Simulation summary

HSE gives Nb1 O5 V1 (Pnma) a high-frequency dielectric constant of 4.38, a refractive index (RI) of 2.09, a double refraction of 0.037, a sub-bandgap reflectance of 0.125 and an electronic part of the polarisability (α$_{el}$) of 14.6 Å³ per formula unit.

When Bi1 Sb1 Se2 Te1 (alloy, R-3m) is measured, the electronic permittivity is 35 (in the basal plane, infrared reflectance and interference fringes). r2SCAN and r2SCAN+rVV10 gives Bi1 Sb1 Se2 Te1 (R3m) a high-frequency dielectric constant of 21.1, an ionic part of the relative permittivity of 55.5, a refractive index (RI) of 4.59, a double refraction of 1.126, a sub-bandgap reflectance of 0.413 and an electronic part of the polarisability (α$_{el}$) of 31.1 Å³ per formula unit.

r2SCAN and r2SCAN+rVV10 gives BaSiP2 (I-42d) a high-frequency dielectric constant of 9.07, an ionic part of the relative permittivity of 5.72, a refractive index (RI) of 3.01, a double refraction of 0.295, a sub-bandgap reflectance of 0.251 and an electronic part of the polarisability (α$_{el}$) of 17.0 Å³ per formula unit.

HSE gives Hf1 S5 Sr2 Zn1 (Cmc2$_{1}$) a high-frequency dielectric constant of 5.47, a refractive index (RI) of 2.34, a double refraction of 0.182, a sub-bandgap reflectance of 0.161 and an electronic part of the polarisability (α$_{el}$) of 29.3 Å³ per formula unit.

HSE gives K2 P3 (Fmmm) a high-frequency dielectric constant of 4.62, a refractive index (RI) of 2.15, a double refraction of 0.401, a sub-bandgap reflectance of 0.133 and an electronic part of the polarisability (α$_{el}$) of 18.3 Å³ per formula unit.

HSE gives Mg2Ta2VO8 (C2/c) a high-frequency dielectric constant of 4.06, a refractive index (RI) of 2.01, a double refraction of 0.066, a sub-bandgap reflectance of 0.113 and an electronic part of the polarisability (α$_{el}$) of 17.6 Å³ per formula unit.

HSE gives Cu1 Mg1 O4 Pt1 (Imma) a high-frequency dielectric constant of 4.90, a refractive index (RI) of 2.21, a double refraction of 0.410, a sub-bandgap reflectance of 0.143 and an electronic part of the polarisability (α$_{el}$) of 10.4 Å³ per formula unit.

HSE predicts that P2Se3 (P21/c) has a high-frequency dielectric constant of 7.16, a refractive index (RI) of 2.68, a double refraction of 0.675, a sub-bandgap reflectance of 0.208 and an electronic part of the polarisability (α$_{el}$) of 20.3 Å³ per formula unit.

r²SCAN gives BaCu2O4 (I41/a) a high-frequency dielectric constant of 8.25, an ionic part of the relative permittivity of 4.47, a refractive index (RI) of 2.87, a double refraction of 0.753, a sub-bandgap reflectance of 0.234 and an electronic part of the polarisability (α$_{el}$) of 15.7 Å³ per formula unit.

Experiment gives MgS (rock-salt, Fm-3m) an electronic permittivity of 5.11. r²SCAN predicts that wurtzite MgS (P6$_{3}$mc) has a high-frequency dielectric constant of 3.76, a lowest Γ-point optical vibrational wavenumber of 92 cm-1 and a top of the phonon spectrum at Γ with the LO–TO correction applied of 438 cm-1.

Experiment gives CaSO4 (Cmcm) a refractive index of 1.57 (anhydrous). Experiment gives CaSO4 (anhydrite, Cmcm) an electronic permittivity of 2.5 (polycrystal, optical frequencies) and a size of the birefringence of 0.044 (single crystal, average value for the natural mineral). r²SCAN gives monazite-type CaSO$_{4}$ (P2$_{1}$/c) a high-frequency dielectric constant of 2.72, an ionic part of the relative permittivity of 6.14, a refractive index (RI) of 1.65, a double refraction of 0.042, a sub-bandgap reflectance of 0.060 and an electronic part of the polarisability (α$_{el}$) of 6.19 Å³ per formula unit.

r²SCAN gives Ba1 Pt2 S3 (P4$_{1}$2$_{1}$2) a high-frequency dielectric constant of 7.66, an ionic part of the relative permittivity of 8.18, a refractive index (RI) of 2.77, a double refraction of 0.307, a sub-bandgap reflectance of 0.220 and an electronic part of the polarisability (α$_{el}$) of 23.7 Å³ per formula unit.

r²SCAN predicts that Ba3 N4 O9 Si6 (P3) has a high-frequency dielectric constant of 3.12, an ionic part of the relative permittivity of 5.67, a refractive index (RI) of 1.77, a double refraction of 0.020, a sub-bandgap reflectance of 0.077 and an electronic part of the polarisability (α$_{el}$) of 30.7 Å³ per formula unit.

r²SCAN predicts that O10 Sn2 Ti3 (Cmm2) (remark: has imaginary modes) has a high-frequency dielectric constant of 5.60, a refractive index (RI) of 2.37, a double refraction of 0.187, a sub-bandgap reflectance of 0.165, an electronic part of the polarisability (α$_{el}$) of 24.0 Å³ per formula unit and a maximum polar-mode LO frequency ω$_{LO}$ of 791 cm-1.

r2SCAN and r2SCAN+rVV10 gives Cd3 Se1 Te2 (Cc) a high-frequency dielectric constant of 7.24, an ionic part of the relative permittivity of 3.18, a refractive index (RI) of 2.69, a double refraction of 0.007, a sub-bandgap reflectance of 0.210 and an electronic part of the polarisability (α$_{el}$) of 31.3 Å³ per formula unit.

r²SCAN gives O15 Pb5 Ti1 Zr4 (Cm) a high-frequency dielectric constant of 5.54, an ionic part of the relative permittivity of 43.1, a refractive index (RI) of 2.35, a double refraction of 0.086, a sub-bandgap reflectance of 0.163 and an electronic part of the polarisability (α$_{el}$) of 51.7 Å³ per formula unit.